Calculated properties

| crystal | symmetry | case | experiment | method | remark | result |
|---|---|---|---|---|---|---|
| hexagonal Cs6CdTe4 | P6_3mc | - | - | r²SCAN+rVV10 | - | mass per unit volume 4.38 g/cc; decomposition energy ΔEd (compound minus competing phases) -16 meV/atom; energy of cohesion 2.65 eV atom⁻¹ |
| HfSb2O6 | P3 | - | - | r²SCAN+D4, averaged at 300 K | - | avg. mh* 0.64 m₀ |
| tetragonal Ca2RuH4 | I4/mmm | - | - | DFT (r2SCAN) | - | formation energy per atom -0.6 eV atom⁻¹ |
| orthorhombic Eu2SiO4 | Fddd | - | Eu2SiO4 (Pnma): volume 14.10 Å³/atom (diffraction) | DFT (r2SCAN) | - | mean atomic volume 15 Å3/atom |
| monoclinic MnPS3 | C2/m | two-dimensional (2D) nanosheet, 2L | - | r²SCAN+rVV10 | not the ground state | energy of cleavage 0.3 J m-2 |
| orthorhombic SnGe | Pmma | - | - | DFT (PBE) | - | mean atomic volume 30 Å3/atom |
| rock-salt LaP | Fm-3m | +1.2% biaxial strain in the (001) plane | - | RPBE | without LO-TO splitting | highest-frequency Γ mode without LO–TO splitting 170 cm-1 |
| trigonal Ba3Gd2WO9 | P-3m1 | - | - | r²SCAN+U | - | mass per unit volume 7.30 g/cc |